First-principles data

SCAN+rVV10 run on ordered Cd₀.₇₅Zn₀.₂₅S (space group R3̄m, #166), at 12 GPa finished: lowest photon energy hν with α ≥ 10 μm⁻¹ = 3.328 eV, reflectance R at λ = 589 nm = 26.11 %, n at 589 nm = 3.090, imaginary part of the refractive index at 589 nm = 0.010, n at 193 nm = 1.728, imaginary part of the refractive index at 193 nm = 2.422
r2SCAN run on bismuth(III) phosphate (space group I4₁/amd, #141) finished: lowest photon energy hν with α ≥ 10 μm⁻¹ = 5.226 eV, reflectance R at λ = 589 nm = 11.47 %, n at 589 nm = 2.024, imaginary part of the refractive index at 589 nm = 0.000, n at 193 nm = 2.382, imaginary part of the refractive index at 193 nm = 1.065
r2SCAN run on Sr₂SnBr₈ (space group C2/m, #12) finished: lowest photon energy hν with α ≥ 10 μm⁻¹ = 3.150 eV, reflectance R at λ = 589 nm = 14.09 %, n at 589 nm = 2.182, imaginary part of the refractive index at 589 nm = 0.186, n at 193 nm = 2.415, imaginary part of the refractive index at 193 nm = 0.914
HSE06 run on CuGa₂AsSe₂ (space group I4̄m2, #119) finished: lowest photon energy hν with α ≥ 10 μm⁻¹ = 2.123 eV, reflectance R at λ = 589 nm = 29.89 %, n at 589 nm = 3.347, imaginary part of the refractive index at 589 nm = 0.446, n at 193 nm = 2.677, imaginary part of the refractive index at 193 nm = 2.298
DSH run on cesium iodate (space group Pmn2₁, #31) finished: lowest photon energy hν with α ≥ 10 μm⁻¹ = 5.522 eV, reflectance R at λ = 589 nm = 9.684 %, n at 589 nm = 1.904, imaginary part of the refractive index at 589 nm = 0.000, n at 193 nm = 2.336, imaginary part of the refractive index at 193 nm = 0.802
sX-LDA run on body-centered cubic silver orthophosphate finished: lowest photon energy hν with α ≥ 10 μm⁻¹ = 4.953 eV, reflectance R at λ = 589 nm = 10.20 %, n at 589 nm = 1.938, imaginary part of the refractive index at 589 nm = 0.022, n at 193 nm = 2.331, imaginary part of the refractive index at 193 nm = 0.479; vs experimental value: refractive index = 1.975 (powder, at 589 nm, grain immersion in index oils)
HSE06 run on lead(II) telluride (space group P6₃/mmc, #194), +1% uniaxial strain along [0001] finished: lowest photon energy hν with α ≥ 10 μm⁻¹ = 1.940 eV, reflectance R at λ = 589 nm = 52.90 %, n at 589 nm = 6.113, imaginary part of the refractive index at 589 nm = 1.146, n at 193 nm = 0.817, imaginary part of the refractive index at 193 nm = 2.178; vs experimental value: unstrained PbTe (Fm-3m): refractive index = 5.5 (infrared)